compound	space group	functional	V/N [Å³ per atom]	observed
(C12H14N2)Cl2	P-1	r²SCAN+rVV10	10	volume = 9.93 Å³/atom (diffraction)
K3As2Te4	C2/c, monoclinic	r²SCAN+rVV10	39	-
Hf3CP2	P-3m1	r2SCAN meta-GGA	16	-
AuCu3	Pmm2, orthorhombic	EAM (force field)	13	AuCu3 (Pm-3m): volume = 13.08 Å³/atom (diffraction)